| Compound | Space group | System | Method | Remark | Result | measured |
|---|---|---|---|---|---|---|
| Cu2CrSe4 | #121 | - | r2SCAN+rVV10 | - | vib. free energy (50 K) 33 meV atom⁻¹; vib. free energy (100 K) 28 meV atom⁻¹; vib. free energy (200 K) 8 meV atom⁻¹; vib. free energy (298 K) -23 meV atom⁻¹; vib. free energy (600 K) -159 meV atom⁻¹; vib. free energy (1000 K) -399 meV atom⁻¹ | - |
| MgO2H2 (0001) [P-3m1] with a Ta2C (0001) [P-3m1] overlayer | - | - | r2SCAN+rVV10 with HSE06 band edges | this method failed a lab check: a barrier's change between two metals on one substrate | n-SBH 1.59 eV; p-SBH 4.96 eV | - |
| MgNi4P2 | #136 | - | r2SCAN | - | unscreened Drude plasma energy 3.70 eV; minimum Drude plasma frequency over polarization directions 3.34 eV; energy of the lowest plasmon mode 20.07 eV; Q_LSP (−ε′/ε″) at 633 nm 0.39; opaque-surface solar absorptance α_sol 39 %; visible transmittance T_vis at a film thickness of 10 nm 33 % | - |
| Ta2RhCu | #99 | - | r2SCAN | metallic, and in good metals electrons carry most of the heat | bulk-to-shear modulus ratio 3.88; P-wave velocity V_P 4.61 km s⁻¹; shear sound velocity 2.02 km s⁻¹; Debye sound velocity v_D 2.28 km s⁻¹; T_Debye 273 K; glass limit of κ_lat 0.78 W/(m·K) | - |
| Ca2SbS | #166 | - | r2SCAN+rVV10 | - | Sb quadrupolar coupling magnitude 390 MHz; highest nuclear quadrupole resonance frequency of antimony 117 MHz; zz component of the S electric-field-gradient tensor in its principal axis system -0.15 ×10²¹ V/m²; electric field gradient asymmetry η at the sulfur nucleus 0.00; S quadrupolar coupling magnitude 0.255 MHz; highest nuclear quadrupole resonance frequency of sulfur 0.128 MHz | - |
| V5Pd2Au4 | I4/mmm | - | r2SCAN | - | volumetric mass density 12.15 g cm⁻³; energy relative to competing phases 71 meV atom⁻¹; energy of cohesion 4.25 eV per atom; N(E_F) 0.45 per eV per atom | - |
| zircon-type ScAsO4 | I41/amd | holes | r2SCAN + SOC | - | Seebeck coefficient (1e+18 cm⁻³ doping, 300 K) 679 uV/K; Seebeck coefficient (1e+19 cm⁻³ doping, 300 K) 481 uV/K; Seebeck coefficient (1e+20 cm⁻³ doping, 300 K) 289 uV/K; Seebeck coefficient (1e+21 cm⁻³ doping, 300 K) 139 uV/K | - |
| ErPtBi | F-43m | - | r2SCAN | - | V/N 24.8 A^3/atom | - |
| SiO2 | #9 | under biaxial strain of +1.6% in the (010) plane, other dimensions fixed | PBEsol | without LO-TO splitting | highest Γ-point phonon frequency 1223 cm^-1 | unstrained SiO2 (P42/mnm): highest zone-centre phonon 966.2 cm⁻¹ (Raman) |
| Sc5Bi3 | #193 | - | r2SCAN | - | DOS at E_F with SOC 0.63 per eV per atom | - |
| Ca6N3IBr2 | P-3m1 | - | r2SCAN + SOC | - | spin splitting ΔE_VB 0.00 meV; valence-band linear Rashba/Dresselhaus spin-splitting coefficient 0.00 eV Å; SOC-induced conduction-band spin splitting 0.00 meV; spin-splitting parameter α of the conduction band 0.00 eV Å | - |
| KRbCdFCl3 | Imm2 | - | HSE06 | - | Γ-point frequency of the computational cell's topmost phonon branch 365.7 cm^-1 | - |
| PbSi4C4Sn | #8 | - | vdW-DF3-opt1 | doubtful: it includes the strain energy of another functional's geometry | ΔE_f 0.43 eV per atom | - |
| ZnGaAlS4 | #82 | - | r2SCAN | - | E_hull 3 meV atom⁻¹; energy of cohesion 3.86 eV per atom; volumetric mass density 3.29 g cm⁻³ | - |
| NaBTiO4 | #82 | - | LDA+U | doubtful | harmonic mean of the directional hole effective masses 3.479 m_e | - |
| Pd3PtSb | #12 | - | r2SCAN | - | resistivity–mean free path product along the worst axis 20.3 ×10⁻¹⁶ Ω m² | - |
| CrPd5S | #123 | - | r2SCAN | - | Fermi-level density of states 0.83 per eV per atom | - |
| Nb2Co2GaBi | I-42d | at 600 K | r2SCAN | - | frequency ω at which the normalized cumulative κ_L reaches 50% 69 cm^-1; frequency ω at which the normalized cumulative κ_L reaches 90% 165 cm^-1 | - |
| AgNiF3(010) | #63 | outermost layer Ag, subsurface 2 F | r2SCAN+U | - | shift of the outer Ag atoms toward the vacuum, relative to the slab midplane -0.33 Å | - |
| LaMgIn2 | #123 | - | r2SCAN | metallic, and in good metals electrons carry most of the heat | bulk-to-shear modulus ratio 1.35; P-wave velocity V_P 4.11 km s⁻¹; shear sound velocity 2.51 km s⁻¹; Debye sound velocity v_D 2.77 km s⁻¹; T_Debye 276 K; glass limit of κ_lat 0.57 W/(m·K) | - |
| Sr2CaPN | #123 | electrons | HSE06 + SOC | - | Seebeck coefficient (1e+18 cm⁻³ doping, 900 K) -477 uV/K; Seebeck coefficient (1e+19 cm⁻³ doping, 900 K) -286 uV/K; Seebeck coefficient (1e+20 cm⁻³ doping, 900 K) -135 uV/K | - |
| Si3GeS8 | #121 | - | HSE06+D3(BJ) | - | calculated E_g 2.41 eV | - |
| HfGeTe | P4/nmm | - | r2SCAN+rVV10 | - | ΔE_f -0.78 eV per atom | - |
| MgNi3As2 | C2/m | - | r2SCAN | - | Fermi-level density of states 0.45 per eV per atom | - |
| BaSr2CaS4 | #10 | - | r2SCAN+rVV10 and r2SCAN | - | dimensionless Fröhlich hole–phonon coupling constant 2.62; binding energy E_pol of a hole polaron 95 meV; polaron mass for holes 1.4 m_e; average ħω_LO 35 meV | - |
| La5RuGa2 | Pbam | - | r2SCAN | - | La 5d projected DOS at the Fermi level (states/eV per La atom) 0.84; La 4f projected DOS at the Fermi level (states/eV per La atom) 0.083; Ru 4d projected DOS at the Fermi level (states/eV per Ru atom) 0.27; Ga 4s projected DOS at the Fermi level (states/eV per Ga atom) 0.011; Ga 4p projected DOS at the Fermi level (states/eV per Ga atom) 0.65 | - |
| Ti2PdAuAl2 | #187 | - | r2SCAN | - | DOS at E_F with SOC 0.44 per eV per atom | - |
| BaIrAgGe | P4/nmm | 193Ir Mössbauer spectrum | r2SCAN | - | chemical isomer shift of Ir relative to iridium metal -0.45 mm/s | - |
| In2S3 | #167 | iridium at the indium position (Ir_In), site fraction 1/12 | HSE06 | - | calculated largest spacing between adjacent energy levels near the Fermi level 1.344 eV; calculated E_LUMO − E_HOMO 1.344 eV | undoped In2S3 (β, I41/amd): band gap 2.0 eV (direct) |
| LiAg3ZrSe4 | P-43m | - | SevenNet-0 (machine-learned potential) | - | V/N 27.2 A^3/atom | - |
| Mg4Te3Se | #160 | - | r2SCAN+rVV10 | - | average Bader volume per Mg atom 7.4 Å3; average Bader volume per Te atom 57.4 Å3; average Bader volume per Se atom 49.6 Å3 | - |
| CaGa4O7 | #15 | - | r2SCAN | - | E_hull 0.0 meV atom⁻¹; energy of cohesion 5.08 eV per atom; volumetric mass density 4.41 g cm⁻³ | - |